r2SCAN+rVV10 run on O3SeSi2 (Ima2, #46) finished: shear elastic modulus = 27 GPa, modulus of elasticity = 61 GPa
PET-OMat-S (machine-learned potential) run on Ni2Si4TaZr (P4mm, #99) finished: shear modulus (VRH average) = 88.61 GPa, E_VRH = 222.9 GPa, elastic tensor component C11 = 249.4 GPa, elastic tensor component C12 = 125.2 GPa, elastic tensor component C13 = 106.3 GPa, elastic tensor component C33 = 213.6 GPa
r²SCAN run on CaNi5 (P6/mmm, #191) finished: unscreened free-electron (Drude) plasma energy = 4.48 eV, lowest bare plasma energy over all polarisations = 4.26 eV, lowest plasmon frequency = 8.02 eV, quasi-static Q_LSPR (−ε1/ε2) at 633 nm = 0.41, absorptance averaged over the solar spectrum in the opaque limit = 36 %, luminous transmittance of a 10 nm thick film = 25 %
r²SCAN run on Zr (Fm-3m) finished: calculated band-gap energy = 0.00 eV [measured: Zr (P63/mmc): band gap 0 eV (a metal, no gap)]
r²SCAN run on Al2CoMn (P4/mmm, #123) finished: largest atom-resolved magnetic moment = 2.89 μB, volume magnetization μ0M = 0.60 T, magnitude of the spin polarization at the Fermi level = 10 %, FM stabilisation energy against the most favourable competing order = 58 meV per magnetic atom
r²SCAN run on GeRh5Sc6 (Immm, #71) finished: color coordinate L* = 69, CIE a* = 10, CIELAB b* = 12, CIELAB chroma C* = 16
PBEsol run on CGaMo2 MAX phase (P6_3/mmc, #194), -1.6% uniaxial strain along [0001] finished: DOS within ~0.2 eV of EF = 0.558 states/eV per atom, strain energy Es = 1.380 meV per atom, uniaxial stress (tension positive) = -2.424 GPa
r²SCAN run on Ag2Mg6Ni (P-62m, #189) finished: shear elastic modulus = 24.9 GPa, modulus of elasticity = 65.5 GPa, Poisson's ratio (μ) = 0.31, mass per unit volume = 4.18 g/cm^3, bulk modulus (K) = 58.1 GPa, Ranganathan–Ostoja-Starzewski anisotropy index = 0.58
r²SCAN run on Al2O14P4Sr (P-1, #2) finished: elastic stiffness C11 = 202 GPa, elastic stiffness C12 = 51.5 GPa, elastic stiffness C13 = 48.2 GPa, elastic stiffness C22 = 228 GPa, elastic stiffness C23 = 56.0 GPa, elastic stiffness C33 = 146 GPa
r2SCAN with spin–orbit coupling run on AgZnInTe3 (Cm), holes (remark: The undoped crystal's own electrons and holes change the coefficient by 10 μV/K or more up to 10¹⁸ per cm³ at 600 K and up to 10¹⁹ at 900 K, and the second set's often at heavier doping and lower temperature too. Those values hang on the gap, and on giving electrons and holes the same relaxation time. r2SCAN usually makes a gap too narrow. HSE06 gives these bands a gap of 0.87 eV) finished: S (900 K, doping 1e+18 cm⁻³) = 1 μV/K, S (900 K, doping 1e+19 cm⁻³) = 386 μV/K, S (900 K, doping 1e+20 cm⁻³) = 230 μV/K, S (900 K, doping 1e+21 cm⁻³) = 77 μV/K
r²SCAN run on TaMnIrRh (I-4m2) (remark: doubtful: it relaxed to a cell whose proportions differ from the given one's by over 8%) finished: volume = 15.0 Å³/atom
r²SCAN run on Ca3Al2Si4 (C2/m) (remark: metallic, and in good metals electrons carry most of the heat) finished: Pugh ratio (K/G) = 1.47, longitudinal acoustic velocity = 6.77 km/s, speed of sound (transverse waves) = 4.05 km/s, vm = 4.48 km/s, TD = 481 K, minimum lattice thermal conductivity = 1.1 W m-1 K-1